{"formula": "white tin (Sn)", "lab value": "Sommerfeld coefficient = 1.78 mJ/(mol K²) (β (white)), electron–phonon coupling constant = 0.72 (inversion of superconducting tunnelling spectra), superconducting temperature = 3.72 K (β (white tin))", "xc": "Eliashberg theory (on r²SCAN's linear response, with PBEsol's spin-orbit correction)", "Sommerfeld constant from r2SCAN with any spin-orbit coupling correction included [mJ/(mol K²)]": 1.86, "anisotropic Eliashberg Tc (r2SCAN, with any spin-orbit correction) [K]": 3.7, "electron-phonon interaction constant λ": 0.79, "isotropic Eliashberg Tc [K]": 3.5, "superconducting gap variation across the Fermi surface (r2SCAN, SOC-corrected where applicable) [%]": 53, "defect-free London length λL calculated with r2SCAN, including the spin-orbit correction if any [nm]": 30}
{"formula": "Nb2C", "sg": "Pbcn", "case": "spin-orbit: if heavy", "lab value": "NbC0.5 (alloy, orthorhombic): Sommerfeld coefficient = 0.839 mJ/(mol K²)", "xc": "r²SCAN with the coupling to phonons", "Sommerfeld constant from r2SCAN with any spin-orbit coupling correction included [mJ/(mol K²)]": 3.53}
{"formula": "rock-salt TiC", "sg": "Fm-3m", "lab value": "Sommerfeld coefficient = 0.51 mJ/(mol K²) (B1 (NaCl type))", "xc": "r²SCAN with the coupling to phonons", "Sommerfeld constant from r2SCAN with any spin-orbit coupling correction included [mJ/(mol K²)]": 0.71}
{"formula": "LaRh3B2", "sg": "P6/mmm", "case": "spin-orbit: if heavy", "lab value": "Sommerfeld coefficient = 11.82 mJ/(mol K²) (from the heat capacity, on a polycrystal)", "xc": "r²SCAN with the coupling to phonons", "Sommerfeld constant from r2SCAN with any spin-orbit coupling correction included [mJ/(mol K²)]": 12.67}
{"formula": "Ti2GeC MAX phase", "lab value": "Sommerfeld coefficient = 4.8 mJ/(mol K²) (at low temperatures, from the heat capacity)", "xc": "r²SCAN with the coupling to phonons", "Sommerfeld constant from r2SCAN with any spin-orbit coupling correction included [mJ/(mol K²)]": 5.43}
{"formula": "C40 TiSi2", "sg": "P6_222", "lab value": "TiSi2 (Fddd): Sommerfeld coefficient = 3.36 mJ/(mol K²) (from 1.6 to 22 K, from the heat capacity, on a single crystal)", "xc": "r²SCAN with the coupling to phonons", "Sommerfeld constant from r2SCAN with any spin-orbit coupling correction included [mJ/(mol K²)]": 3.73}
{"formula": "hexagonal VSi2", "case": "spin-orbit: if heavy", "lab value": "Sommerfeld coefficient = 6.06 mJ/(mol K²) (low-temperature specific heat)", "xc": "r²SCAN with the coupling to phonons", "Sommerfeld constant from r2SCAN with any spin-orbit coupling correction included [mJ/(mol K²)]": 6.31}